DFT results

With r2SCAN+rVV10, we obtain for C₃₀H₂₈N₆NiO₄S₂ (No. 2) a hole effective mass mh* at 4° from [010] of 9.0 m₀.
With PBEsol, we obtain for SrAg₂S₂ (No. 141) a B0 of 44 GPa.
Calculations on defect antifluorite Li₆CoO₄ with Hartree-Fock yield a computed largest gap near EF of 13.65 eV and a computed energy gap between occupied and unoccupied states of 13.65 eV.
With r2SCAN, we obtain for PrNi9Si2 (I41/amd) a mean Pr Bader volume of 17.8 Å3, a mean Ni Bader volume of 11.9 Å3 and a mean Si Bader volume of 11.0 Å3.
Calculations on YIrIn₂ (No. 63) with r2SCAN yield a worst-axis ρ0λ of 17.7 ×10⁻¹⁶ Ω m².
Calculations on La₄RuGe (No. 15) with r2SCAN yield a magnetic polarization J of 0.032 T and a P(EF) of -11 %.
Calculations on C₄H₆O₆Zn (No. 14) with r2SCAN+rVV10 yield an energy above the hull (EAH) of 121 meV atom⁻¹, an E_coh per atom of 4.66 eV atom⁻¹ and a density of 2.42 g/cm³.
With r2SCAN, we obtain for CsIOF₄ (No. 62) an average ħω_LO of 25 meV.
Calculations on titanium substituting for tantalum (Ti_Ta) in Ta₂Ni₃S₈ (No. 55) with r2SCAN with HSE06 band edges yield a number of singly occupied orbitals in the 0 charge state of 1 and a number of singly occupied orbitals in the -1 charge state of 0.00.
Calculations on LaHfNi10 (Pmmm) with r2SCAN yield a cell volume per atom of 13.2 Å3/atom.
With PET-MAD-S 1.6 (machine-learned potential), we obtain for Ta4Si3Ge (C2/m) a B0 of 155 GPa.
Calculations on Pu₂F₅ (No. 15) with r2SCAN+U yield a 6d orbital population per Pu atom (occupied states) of 0.8, a centre of gravity of the occupied Pu 6d states with respect to the top of the valence band of -7.94 eV, a 5f orbital population per Pu atom (occupied states) of 5.5, a centre of gravity of the occupied Pu 5f states with respect to the top of the valence band of -1.15 eV, a 2p orbital population per F atom (occupied states) of 5.5 and a centre of gravity of the occupied F 2p states with respect to the top of the valence band of -7.40 eV.
With r2SCAN, we obtain for BCN (No. 10) a cell volume per atom of 5.8 Å3/atom.
With r2SCAN, we obtain for YScSb (No. 129) a ΔHf of -1.03 eV atom⁻¹.
With r2SCAN, we obtain for ScAu₂Sn (No. 63) an unscreened Drude plasma energy of 4.29 eV, a minimum principal-axis bare plasma energy ħω_p,min of 3.23 eV, a lowest plasmon energy ħω_pl of 11.10 eV, a plasmonic quality factor −ε1/ε2 at 633 nm of 0.20, a fraction of incident sunlight absorbed by an opaque specimen of 38 % and a visible light transmittance of a 10 nm film of 19 %.
With r2SCAN, we obtain for ThRuSi₃ (No. 107) (remark: metallic, and in good metals electrons carry most of the heat) an electronic heat conductivity λe at 300 K by the Wiedemann–Franz–Lorenz law of 26 W/m·K, a Pugh ratio (K/G) of 1.93, a longitudinal sound velocity of 5.43 km/s, a S-wave velocity VS of 3.01 km/s, a Debye sound velocity vD of 3.35 km/s, a Debye temperature θD of 383 K and an amorphous limit of the lattice thermal conductivity of 0.94 W/m·K.
With PBEsol, we obtain for InAl₄N₅ (No. 166) (biaxially strained by -1.6% in the (0001) plane) a lowest optical phonon frequency at Γ (imaginary shown as negative) of 119.9 cm⁻¹, a mean phonon thermal conductivity κph at a temperature of 300 K of 23.14 W/m·K, a basal-plane (⊥ c) lattice thermal conductivity at T = 300 K of 27.79 W/m·K, a κL along the c axis at 300 K of 13.86 W/m·K and a mean phonon thermal conductivity κph at 300 K, excluding phonon-isotope scattering of 23.17 W/m·K.
With r2SCAN, we obtain for Sr₂NiPt₄Ge₃ (No. 115) a Fermi-level density of states of 0.52 per eV per atom.
With r2SCAN, we obtain for RbK2YF6 (P21/c) a computed energy band gap of 7.16 eV.
With r2SCAN, we obtain for Y₄PtSeS₂ (No. 10) a cell volume per atom of 22.9 Å3/atom.
Calculations on a sheet of Po₃Bi₂ (parallel-stacked bilayer, Po on top of Po) with HSE06+D3 yield an EA of 4.39 eV.
Calculations on TlNiInF₆ (No. 149) with PBEsol+DMFT yield a maximum long-time d-shell magnetic moment in the paramagnetic phase of 1.932 Bohr magnetons and a maximum short-time (τ = 0) d-shell moment of 1.949 Bohr magnetons.
With PBEsol, we obtain for W₃Mo₃Al₂C₄ (No. 164) a lowest optical phonon frequency at Γ (imaginary shown as negative) of 42.69 cm⁻¹.
With r2SCAN, we obtain for Be3MgTe4 (P-43m) a lowest optical phonon frequency at Γ (imaginary shown as negative) of 82.59 cm⁻¹.
Calculations on Pm-3m ScAl3(100) on P4/nmm PrSF(001) with r2SCAN+rVV10 (remark: this method failed a lab check: work of separation) yield a work of separation W_sep of 1.67 J m⁻².
Calculations on MoNi₁₄Rh (No. 38) with r2SCAN yield a ΔHf of 0.04 eV atom⁻¹.
With r2SCAN, we obtain for HfZr₂Ir₂PdAl₃ (No. 38) an elastic constant C11 of 181 GPa, an elastic constant C12 of 155 GPa, an elastic constant C13 of 154 GPa, an elastic constant C22 of 257 GPa, an elastic constant C23 of 106 GPa and an elastic constant C33 of 258 GPa.
With r2SCAN, we obtain for PtCu2Sn8 (C2/m) a worst-axis ρ0λ of 25.4 ×10⁻¹⁶ Ω m².
Calculations on L10 TaIr with r2SCAN (remark: metallic, and in good metals electrons carry most of the heat) yield a PBEsol Wiedemann-Franz electronic thermal conductivity κel at 300 K of 52 W/m·K, a Pugh ratio (K/G) of 2.55, a longitudinal sound velocity of 4.80 km/s, a S-wave velocity VS of 2.44 km/s, a Debye sound velocity vD of 2.73 km/s, a Debye temperature θD of 324 K and an amorphous limit of the lattice thermal conductivity of 0.85 W/m·K.
With PBEsol, we obtain for Mn₄Si₇ (No. 116) (uniaxial [001] strain of -1.6%) a computed Eg^dir of 0.824 eV. In experiments on Mn4Si7 (P-4c2), the smallest direct gap is 0.9 eV (film, optical absorption).
Calculations on Hf₂MnCu (No. 123) with r2SCAN yield an average interband ε₂ between 800 and 2500 nm of 36.
Calculations on rock-salt KF with r2SCAN yield a vibrational free energy at 50 K of 30 meV atom⁻¹, a vibrational free energy at 100 K of 27 meV atom⁻¹, a vibrational free energy at 200 K of 9 meV atom⁻¹, a vibrational free energy at 298 K of -20 meV atom⁻¹, a vibrational free energy at 600 K of -152 meV atom⁻¹ and a vibrational free energy at 1000 K of -387 meV atom⁻¹.